First-principles data

optB86b-vdW predicts that CaPd2As4 (space group I4/mmm) has a theoretical band gap of 0.00 eV.
r²SCAN+rVV10 predicts that Bi2VTe5 (space group No. 2) (remark: the magnetic order is undecided) has a net moment of 0.20 μB/atom.
r²SCAN+rVV10 predicts that SnBiP (space group No. 12) has an elastic constant (C11) of 91.3 GPa, an elastic constant (C12) of 43.7 GPa, an elastic constant (C13) of 45.0 GPa, an elastic constant (C22) of 67.3 GPa, an elastic constant (C23) of 21.0 GPa and an elastic constant (C33) of 118 GPa.
r²SCAN predicts that CrPt6Ga (space group No. 123) has a sizes of spin moments (with spin-orbit coupling, Cr) of 3.12 μB and a net spin moment (with spin-orbit coupling) of 2.92 μB per formula unit.
r²SCAN gives Sc4ZrZn (space group No. 123) an interband ε2 (3 eV) of 11 and an interband ε2 (5 eV) of 4.6.
r²SCAN+rVV10 predicts that Ca2Y4Sb3N2 (space group I4/mmm) has an absorption of a small sphere in water (400 to 700 nm) of 8.6 μm²/μm³ and an absorption of a small sphere in water (700 to 1350 nm) of 4.2 μm²/μm³.
r²SCAN+rVV10 predicts that Y3In3HfTe8 (space group No. 166) has a resistivity times mean free path along worst axis of 570 ×10⁻¹⁶ Ω m².
r²SCAN gives Rb2K2V2O7 (space group No. 12) an electron mass (along [101]) of 4.1 m_e, an electron mass (along b) of 4.5 m_e and an electron mass (at 22° from [10−1]) of 5.5 m_e.
r²SCAN+rVV10 predicts that In5SnSb3Te (space group No. 1) has a net moment of 0.00 μB/atom.
r²SCAN gives Ca5Y3S8 (space group No. 166) a resistivity times mean free path along worst axis of 23.9 ×10⁻¹⁶ Ω m².
r²SCAN+rVV10 gives rhombohedral graphite (C) (space group R-3m) (+2% uniaxial strain along [11-20]) a lowest optical phonon at the zone centre (negative if imaginary) of 880.9 cm⁻¹.
r²SCAN+rVV10 shifted to the HSE06 gap predicts that C12H4Cl8CrN2 (space group No. 15) has a theoretical onset above band gap of 0.04 eV, an onset of direct absorption at 10 per μm of 2.18 eV, a direct absorption at 589 nm of 0.00 per μm and an efficiency of an ideal solar cell 0.5 μm thick by direct absorption of 18.9 %.
GGA-PBEsol predicts that the (100) facet of orthorhombic strontium plumbate (space group No. 62) has a surface energy of 0.94 J/m2.
GGA-PBEsol predicts that Li2PbF6 (lithium hexafluoroplumbate) (space group No. 162) (remark: without LO-TO splitting) has a top optical phonon of 495 cm-1.
r²SCAN predicts that Tm2Ni3B6 (space group No. 65) has a unscreened plasma energy of free electrons of 3.36 eV, a least unscreened plasma energy over polarisations of 2.77 eV, a lowest plasmon of 19.12 eV, a plasmonic quality −ε1/ε2 at 633 nm of 0.26, a sunlight absorbed by an opaque piece of 43 % and a daylight through a 10 nm film of 28 %.
r²SCAN+rVV10 and r²SCAN gives BaSrSeS (space group No. 160) a strongest Raman line of 205 cm-1, a strongest Raman line percent of area of 31, a strongest Raman line efficiency of 13 ×10⁻⁹ per cm per sr, a total Raman efficiency of 41 ×10⁻⁹ per cm per sr and a mean electronic permittivity of 4.60.
r²SCAN+U gives Mg3MnO2(BO3)2 (space group No. 12) a rms displacement at 298 K (Mg, a) of 0.076 Å, a rms displacement at 298 K (Mg, b) of 0.070 Å, a rms displacement at 298 K (Mg, c) of 0.066 Å, a rms displacement at 298 K (Mn, a) of 0.056 Å, a rms displacement at 298 K (Mn, b) of 0.055 Å and a rms displacement at 298 K (Mn, c) of 0.051 Å.
r²SCAN predicts that Zr2V3W (space group No. 166) has a states at Fermi level with spin-orbit coupling of 1.31 per eV per atom and a cohesive energy with spin-orbit coupling of 5.45 eV/atom.
r²SCAN gives BaZn2Si2O7 (space group No. 63) (+1.5% shear strain between [100] and [001]) a theoretical smallest direct gap of 4.143 eV.
r²SCAN with HSE06 band edges gives BiRu on amorphous Al2O3 (remark: a learned potential made the glass; doubtful) a hole barrier of 4.124 eV.
r²SCAN predicts that TiFePt3 (space group C2/c) has an electrons per atom (filled shells, Ti 3d) of 2.8, a band centre from the Fermi level (filled shells, Ti 3d) of -2.58 eV, an electrons per atom (filled shells, Fe 3d) of 6.5, a band centre from the Fermi level (filled shells, Fe 3d) of -3.31 eV, an electrons per atom (filled shells, Pt 5d) of 9.0 and a band centre from the Fermi level (filled shells, Pt 5d) of -3.77 eV.
r²SCAN gives Cu2ZnPd (space group No. 225) a density of states within about 0.4 eV of the Fermi level of 0.309 states/eV per atom.
r²SCAN gives Ga3AsS3 (space group No. 8) (remark: signs depend on the cell's orientation) an electrons' part of the Pockels coefficient (r11) of -3.38 pm/V, an electrons' part of the Pockels coefficient (r42) of 1.46 pm/V, an electrons' part of the Pockels coefficient (r33) of -1.19 pm/V, an electrons' part of the Pockels coefficient (r51) of -1.41 pm/V, an electrons' part of the Pockels coefficient (r31) of 1.45 pm/V and an electrons' part of the Pockels coefficient (r23) of 1.36 pm/V.
r²SCAN + SOC gives conduction electrons in SrCaSb (space group No. 139) (remark: The undoped crystal's own electrons and holes change the coefficient by 10 μV/K or more up to 10¹⁸ per cm³ at 300 K, up to 10¹⁹ at 600 K and up to 10²⁰ at 900 K, and the second set's often at heavier doping and lower temperature too. Those values hang on the gap, and on giving electrons and holes the same relaxation time. r2SCAN usually makes a gap too narrow) a Seebeck coefficient at 900 K (doping 1e+18 per cm³) of -200 μV/K, a Seebeck coefficient at 900 K (doping 1e+19 per cm³) of -208 μV/K, a Seebeck coefficient at 900 K (doping 1e+20 per cm³) of -242 μV/K and a Seebeck coefficient at 900 K (doping 1e+21 per cm³) of -125 μV/K.
HSE gives CuPtSnS4 (space group No. 74) a theoretical band gap with spin-orbit coupling of 0.00 eV.
r²SCAN+rVV10 predicts that AgGe3Te4 (space group Pm) has a net moment of 0.00 μB/atom.
r²SCAN+rVV10 gives fergusonite YNbO4 (space group C2/c) a volume of 12.2 Å³/atom. As measured, YNbO4 (C2/c) has a volume of 12.36 Å³/atom (diffraction).
HSE gives ilmenite-type magnesium metatitanate (-3.6% uniaxial strain along [1-100], other dimensions held) a theoretical band gap of 5.27 eV. In experiments on unstrained MgTiO3 (geikielite, R-3), the band gap is 3.7 eV.
DFT-LDA predicts that chalcopyrite ZnSnN2 (space group I-42d) has a lowest optical phonon at the zone centre (negative if imaginary) of 137.5 cm⁻¹.
r²SCAN+U predicts that WP3O9 (space group No. 9) (at 300 K) has a frequency below which heat is carried in 100 nm grains (90%) of 425 cm-1.
HSE predicts that the (0001) surface of IrAl3 (space group P63/mmc) (3.9 Å film) has a theoretical band gap of 0.00 eV.
GW (G₀W₀@r²SCAN) gives Ag2GeTeS2 (space group No. 44) a quasiparticle weight at valence top of 0.74 and a quasiparticle weight at conduction bottom of 0.77.